Computed values

Ag3PS4 in Pmn21, Ni replacing Ag (Ni_Ag), site 4b at 0.22 0.3 0.45 by r2SCAN with HSE06 band edges -> photoluminescence linewidth at 300 K for recombination of a conduction-band electron with the defect in charge state +1 0.25 eV
ordered Hf0.5Ti0.5As in P63mc by r2SCAN -> compression modulus 129 GPa
C6H14Cl2N2O2Zn in P-1 by r2SCAN+rVV10 -> hull distance 249 meV/atom, E_coh 4.00 eV atom⁻¹, volumetric mass density 1.70 g cm⁻³
Ba2MnMoO6 in P4/mmm by r2SCAN -> volume 13.3 Å³ per atom [expt.: Ba2MnMoO6 (Fm-3m): volume 13.69 Å³/atom (diffraction)]
HfMn9Ta2 in R-3m by r2SCAN -> average net Bader charge per Hf atom 1.48 e, average net Bader charge per Ta atom 0.65 e, average net Bader charge per Mn atom -0.31 e
PdZn2Zr in Pmmn by r2SCAN -> average net Bader charge per Zr atom 1.51 e, average net Bader charge per Pd atom -1.01 e, average net Bader charge per Zn atom -0.25 e
M-LiO8Ta3 by r2SCAN -> single-crystal elastic constant C11 202 GPa, single-crystal elastic constant C12 81.7 GPa, single-crystal elastic constant C13 83.1 GPa, single-crystal elastic constant C22 195 GPa, single-crystal elastic constant C23 65.6 GPa, single-crystal elastic constant C33 228 GPa
Ge2Lu2O7 in P41212, neutral Lu vacancy (V_Lu), Lu-rich by r2SCAN -> defect formation enthalpy ΔHf 14.88 eV